Within r²SCAN+rVV10, Cs3YSb2Te6 (C2/m) is found to have a formation energy relative to the convex hull of 17 meV atom⁻¹, a cohesive energy (E_coh) of 3.24 eV per atom, a density of 5.31 g/cm^3 and an E_form (SOC) of -0.961 eV per atom.

Within PBEsol, thortveitite-type Mg2As2O7 (C2/m) (+2% uniaxial strain along [010]) is found to have an average volume per atom of 11.9 Å³/atom. Experimentally, unstrained Mg2As2O7 (C2/m) has a volume of 11.77 Å³/atom (diffraction).

Within r²SCAN, BaCa5Mg4 (P4/mmm) is found to have a B0 of 21 GPa.

Within LDA, AuInSn (F-43m) is found to have a single-crystal elastic constant C44 of 16.88 GPa, a ν (Hill average) of 0.402, a longitudinal sound speed in the polycrystalline material of 3.231 km s⁻¹, a polycrystalline transverse sound velocity of 1.310 km s⁻¹ and an elastic-constant Debye temperature TD of 154.8 K.